DFT results

HSE predicts that the (001) face of In2O(PO4) (#2) (O termination above In, from the bulk band edges) has a CBM depth below vacuum of 3.51 eV.
DFT-LDA predicts that a sheet of SnInSbTe4 (R3m) (2 layers) (remark: doubtful) has a CBM depth below vacuum of 5.26 eV.
HSE gives the (001) face of Co(C4H6N8)(N3)2 (#2) (N termination above H, from the bulk band edges) a CBM depth below vacuum of 3.06 eV.
HSE gives the (10-10) face of MgZn4O5 (#156) (Mg2Zn3O5 termination above Zn5O5, from the bulk band edges) a CBM depth below vacuum of 3.71 eV. In experiments on Zn0.8Mg0.2O (P63mc), the surface electron affinity is 3.7 eV (film, UPS and UV-vis Tauc gap).
HSE gives the (0001) surface of KNaThF6 (P-3) (ending in K over 3 F, from the bulk band edges) a CBM depth below vacuum of -0.53 eV.
rev-vdW-DF2 gives a free-standing 2D crystal of PtSe2 (#166) (2 ML) a CBM depth below vacuum of 4.76 eV.
SOGGA predicts that the (110) surface of DyAsO4 (I41/amd) (5.0 Å film) has a CBM depth below vacuum of 5.91 eV.
r²SCAN gives a thin film exposing the (10-10) face of Na3Ba3AsSb2 (ca. 7 Å thick, in the ordered crystal's own setting, outermost Ba sites occupied by Ca) a CBM depth below vacuum of 3.18 eV.
r²SCAN predicts that the (010) surface of MgSe2 (Pnnm) (ending in Se over Mg, from the bulk band edges) has a CBM depth below vacuum of 4.04 eV.
HSE gives the (110) face of C2H6KN4O4P (#43) (H termination above O, N, C (out of CH2), 2 H (out of CH2), H, ON, OH2, 2 N and O, from the bulk band edges) a CBM depth below vacuum of 0.61 eV.
r²SCAN gives the (310) face of IrAs3 (#204) (half a plane of Ir termination above As, from the bulk band edges) a CBM depth below vacuum of 3.79 eV.
GGA-PBEsol gives the (101) face of RbCaCl3 (#127) (6.5 Å thick film) a CBM depth below vacuum of 1.41 eV.
r2SCAN+rVV10 gives the (101) surface of Ag2CdSiTe2Se2 (Fmm2) (ending in Se over CdSi, from the bulk band edges) a CBM depth below vacuum of 5.57 eV.
HSE06+D3(BJ) predicts that a free-standing 2D crystal of ThSe2Cl2 (#12) (2 ML) has a CBM depth below vacuum of 4.01 eV.
r²SCAN gives the (001) face of Ca3AlP3 (#62) (half a plane of Ca termination above Ca, from the bulk band edges) a CBM depth below vacuum of 1.35 eV.
HSE predicts that the (10-1) surface of La3AlCrS7 (P21) (ending in S over S and La, from the bulk band edges) has a CBM depth below vacuum of 3.36 eV.
r²SCAN predicts that the (001) face of AgHgPS4 (#7) (half a plane of Hg termination above S, from the bulk band edges) has a CBM depth below vacuum of 4.20 eV.
r²SCAN gives the (010) face of NaCuZr2F11 (#2) (half a plane of CuF2 termination above F, from the bulk band edges) a CBM depth below vacuum of 6.14 eV.
HSE gives the (331) face of cubic K2MnF6 (half a plane of F termination above half a plane of KF, half a plane of Mn, half a plane of KF, 2 F, half a plane of F and KF, from the bulk band edges) a CBM depth below vacuum of 4.37 eV.
HSE predicts that the (01-12) face of Ba2ZnTeO6 (#166) (Ba termination above O, from the bulk band edges) has a CBM depth below vacuum of 1.65 eV.
HSE gives the (100) face of monoclinic AlNbO4 (#12) (O termination above Nb, from the bulk band edges) a CBM depth below vacuum of 6.14 eV.
r2SCAN+rVV10 gives the (100) surface of Cs3BiO3 (P213) (ending in O over Cs, BiO and Cs2O, from the bulk band edges) a CBM depth below vacuum of 0.91 eV.
HSE predicts that the (010) face of wolframite NiWO4 (2 O termination above Ni, from the bulk band edges) has a CBM depth below vacuum of 3.60 eV.
r²SCAN gives the (10-1) face of CuPt2S4 (#10) (Cu termination above 2 S, from the bulk band edges) a CBM depth below vacuum of 5.25 eV.
HSE gives a sheet of SnZnSSe (P3m1) (3 layers) (remark: doubtful) a CBM depth below vacuum of 3.76 eV.
r²SCAN gives the (110) face of Ca2CuF8 (#12) (F termination above Ca, from the bulk band edges) (remark: The electron affinity lies outside the usual range, so it may be wrong) a CBM depth below vacuum of 7.14 eV.
r²SCAN gives the (10-1) face of Cu2WO5 (#12) (O termination above O, from the bulk band edges) a CBM depth below vacuum of 5.84 eV.
BLYP+D3(BJ) predicts that the (001) face of Ag2SeO4 (#70) (12.5 Å thick film) has a CBM depth below vacuum of 5.15 eV.
r²SCAN gives the (110) face of mawsonite (Cu6Fe2SnS8) (half a plane of Cu termination above 2 S, from the bulk band edges) a CBM depth below vacuum of 5.12 eV.
r2SCAN+rVV10 gives the (100) surface of monoclinic MnSb2S4 (C2/m) (ending in Sb over 2 S, from the bulk band edges) a CBM depth below vacuum of 3.13 eV.
HSE gives the (100) face of Ta3O7F (#65) (2 O termination above Ta3O3F, from the bulk band edges) a CBM depth below vacuum of 4.99 eV.
HSE gives the (100) face of LiSbF4 (#198) (F termination above F, Sb and Li, from the bulk band edges) a CBM depth below vacuum of 1.44 eV.